DFT results

Task: estimate the DFT-r2SCAN result for the calcium copper phosphide CaCu2P [I-4m2, #119] (remark: without LO-TO splitting).
Answer: maximum zone-center phonon frequency (no LO-TO splitting) 355 cm-1

Q: What does PET-OMat-S (machine-learned potential) give for intermetallic CoAg3Au2Sn8 [Pm, #6] (remark: without LO-TO splitting)?
A: The maximum zone-center phonon frequency (no LO-TO splitting) is 188 cm-1.

Task: estimate the DFT-PBEsol result for Si2CGe [P-4m2, #115] (-1.5% [100] uniaxial strain, lateral dimensions fixed) (remark: without LO-TO splitting).
Answer: maximum zone-center phonon frequency (no LO-TO splitting) 646 cm-1

Q: What does PET-OMat-S (machine-learned potential) give for intermetallic PtCo5Al6 [Cmmm, #65] (remark: without LO-TO splitting)?
A: The maximum zone-center phonon frequency (no LO-TO splitting) is 387 cm-1.

Q: What does DFT-r2SCAN give for the vanadium molybdenum oxide V2MoO8 [Cmm2, #35] (uniaxial [100] strain of +1%) (remark: without LO-TO splitting)?
A: The maximum zone-center phonon frequency (no LO-TO splitting) is 1003 cm-1.

Q: What does MACE-MPA-0 (machine-learned potential) give for Ti4CrC2N3 [I4mm, #107] (remark: not the ground state; without LO-TO splitting)?
A: The maximum zone-center phonon frequency (no LO-TO splitting) is 697 cm-1.

In the lab, Sr2MnWO6 (P21/c) shows a highest zone-centre phonon of 830 cm⁻¹ (powder, Raman).
Task: estimate the r²SCAN+U result for the strontium manganese tungsten oxide Sr2MnWO6 [C2/m, #12] (remark: has imaginary modes; without LO-TO splitting).
Answer: maximum zone-center phonon frequency (no LO-TO splitting) 822 cm-1

Q: What does DFT-PBEsol give for intermetallic Mg4CoCu3 [P4/mmm, #123] (remark: without LO-TO splitting)?
A: The maximum zone-center phonon frequency (no LO-TO splitting) is 307 cm-1.